| Formula | Space group | Case | Theory | Remark | Result | experiment |
|---|---|---|---|---|---|---|
| Rh2CoPtAl4 | R-3m | - | rev-vdW-DF2 | - | calculated E_gap 0.00 eV | - |
| YbAgGe | P-62m | - | rev-vdW-DF2 | - | μ_spin(Yb) 0.00 Bohr magnetons | ordered moment = 1.62 μB (for Yb, neutron diffraction) |
| CrNiRh2 | P4/mmm | - | r²SCAN | - | n(Cr 3d) per atom summed over filled states 4.9; EF-referenced center of mass of the occupied Cr 3d partial DOS -2.43 eV; n(Ni 3d) per atom summed over filled states 8.7; EF-referenced center of mass of the occupied Ni 3d partial DOS -2.29 eV; n(Rh 4d) per atom summed over filled states 8.3; EF-referenced center of mass of the occupied Rh 4d partial DOS -3.05 eV | - |
| SiO2(NO2)(NO3) | R-3m | - | r2SCAN+rVV10 | - | net magnetic moment μ 0.00 μB/atom | - |
| full-Heusler ZrCo2Ga | - | - | DFT-LDA | - | orbital part of the moment on the most strongly magnetic element 0.014 Bohr magnetons | - |
| monoclinic GaTe | - | - | DD-r2SCANH with spin-orbit coupling | - | lowest direct band-to-band transition energy minus band gap in DD-r2SCANH 0.03 eV | - |
| bcc W(110)/TaS3(10-1) interface | - | - | r2SCAN+rVV10 | - | separation work 1.78 J m⁻²; shortest nearest-neighbor distance across the interface 2.31 angstrom; ΔΦ (W relative to TaS3) 0.209 eV | - |
| Mn(NO3)2 | Pa-3 | - | r2SCAN+U | - | calculated smallest direct band-gap energy Eg,dir 3.13 eV | - |
| Ca3MgO4 | Cmmm | Li on Mg's site, in the growth that favours it most | r2SCAN with HSE06 band edges | further charges may be stable | formation energy (charge +1, Fermi level at VBM) 1.39 eV; formation energy (charge 0, Fermi level at VBM) 1.06 eV; formation energy (charge -1, Fermi level at VBM) 1.87 eV | - |
| SrMg2Ni2 | I4/mmm | - | r²SCAN | - | real part of the dielectric constant at a wavelength of 633 nm -7.4; ε″(633 nm) 21 | - |
| HoRuGa3 | Pm-3m | - | GGA-PBEsol | - | mass per unit volume 9.38 g/cc; ΔE vs. competing phases -12 meV atom⁻¹; total density of states (TDOS) at EF 0.34 per eV per atom | - |
| RbKTl2Br3Cl | Pm | - | r²SCAN | - | formation energy from the elements -1.59 eV atom⁻¹ | - |
| Sr2Pt4SnBi3 | P-4m2 | - | r2SCAN+rVV10 | - | real part of the dielectric constant at a wavelength of 633 nm -4.4; ε″(633 nm) 17 | - |
| Mg8PdPt2 | Immm | - | r²SCAN | - | ratio of absorption cross-section to particle volume for a small sphere suspended in water at wavelengths of 400 to 700 nm 25 μm²/μm³; ratio of absorption cross-section to particle volume for a small sphere suspended in water at wavelengths of 700 to 1350 nm 2.9 μm²/μm³ | - |
| RbBa2(N3)5 | P2/c | - | r²SCAN | - | electron mass 4° off the [10−1] direction 1.1 m_0; effective electron mass in the b direction 2.0 m_0; electron mass in a direction 24° away from the perpendicular to the b–c plane 4.0 m_0 | - |
| KPtGa6 | P4/mmm | - | r²SCAN | - | volume 19.8 Å^3/atom | - |
| MgSe2 | R-3m | - | HSE | - | calculated E_gap 0.73 eV | - |
| BiScIrO6 | P321 | - | r2SCAN+rVV10 | - | volume 12.7 Å^3/atom | - |
| Pm-3m HoRh(110) on Pm-3m NdZn(100) | - | - | r2SCAN+rVV10 | - | separation work 2.53 J m⁻²; shortest nearest-neighbor distance across the interface 2.43 angstrom; ΔΦ (HoRh relative to NdZn) -0.343 eV | - |
| CaBi2O6 | P4_2/mnm | hole-type charge carriers | r2SCAN+SOC | The undoped crystal's own electrons and holes change the coefficient by 10 μV/K or more up to 10¹⁹ per cm³ at 300 K, up to 10²⁰ at 600 K and up to 10²¹ at 900 K, and the second set's often at heavier doping and lower temperature too. Those values, of which some even have their sign reversed, hang on the gap, and on giving electrons and holes the same relaxation time. r2SCAN usually makes a gap too narrow. HSE06 gives these bands a gap of 0.99 eV | peak thermoelectric power factor per relaxation time at 300 K 5.9 ×10¹⁰ W/(m K² s); peak thermoelectric power factor per relaxation time at 600 K 13 ×10¹⁰ W/(m K² s); peak thermoelectric power factor per relaxation time at 900 K 17 ×10¹⁰ W/(m K² s) | - |
| Mg2GeO4 | Fd-3m | O 1s core level, reference: IrO2, in space group 136 | r²SCAN | - | core-electron binding energy (CEBE) measured from the VB top 528.48 eV; BE shift -1.52 eV; initial-state CLS -3.91 eV; screening contribution to the core-level shift 2.40 eV | - |
| Ge5Si11 | Cm | Sb substitutional on Ge, 2a (0.87, 0, 0.06) | HSE | - | (+/0) level relative to the valence band maximum 1.02 eV; (+/0) level's depth below the conduction band minimum 0.03 eV | - |
| Ni3RuSb3 | P21/c | - | r2SCAN+rVV10 | - | mass per unit volume 9.43 g/cc; ΔE vs. competing phases 38 meV atom⁻¹; atomization energy per atom 4.45 eV atom⁻¹; total density of states (TDOS) at EF 0.49 per eV per atom | - |
| Ag2CdO4 | I41/a | Cd vacancy | r2SCAN with HSE06 band edges | further charges may be stable | (2+/0) level relative to the valence band maximum 0.68 eV; (2+/0) level's depth below the conduction band minimum 1.47 eV; (0/2-) level relative to the valence band maximum 1.03 eV; (0/2-) level's depth below the conduction band minimum 1.12 eV | - |
| RbLuTe2 | P63/mmc | - | HSE | - | calculated smallest direct band-gap energy Eg,dir 2.93 eV; calculated Eg^SOC 1.71 eV; calculated lowest direct energy gap with spin–orbit effects 2.58 eV | - |
| Al4P2AsSb | Amm2 | -1.5% biaxial strain in the (001) plane | PET-OMat-S+D3(BJ) (machine-learned potential) | - | volume 22.6 Å^3/atom | - |
| SrMn(CO3)2 | P2_1 | - | r2SCAN+U | - | ΔE vs. competing phases 17 meV atom⁻¹ | - |
| CaNiSi2 | Cmcm | - | r²SCAN | - | spectral position of the reflectivity minimum 460 nm; reflectance R(λ_dip) 37 % | - |
| Fr3Sn2Br9 | P-3m1 | - | r2SCAN+rVV10 | - | reflectance at 450 nm 10 %; reflectance at 550 nm 10 %; reflectance at 633 nm 8 %; reflectance at 650 nm 8 % | - |
| Ca2CdI6 | C2/m | - | r2SCAN+D3(BJ) | - | volume 39.1 Å^3/atom | - |
| Sr2AgSb2 | C2/m | - | r2SCAN+rVV10 | - | Sr 4d contribution to N(EF) in states per eV per Sr atom 0.042; Ag 4d contribution to N(EF) in states per eV per Ag atom 0.005; Sb 5s contribution to N(EF) in states per eV per Sb atom 0.005; Sb 5p contribution to N(EF) in states per eV per Sb atom 0.041 | - |
| NdS2 | P2_1/c | at T = 600 K | r²SCAN | - | cubic anharmonic force as a percentage of the harmonic force at classical thermal displacements 23; percentage contribution of four-phonon processes to the scattering of heat-carrying phonons 10; coherences' conductivity κC as a percentage of total lattice thermal conductivity 13 | - |